| crystal | method | computed least direct gap [eV] | computed band gap with spin-orbit coupling [eV] | lab value |
|---|---|---|---|---|
| rocksalt CsF | HSE06 | 7.53 | 7.24 | band gap 9.9 eV |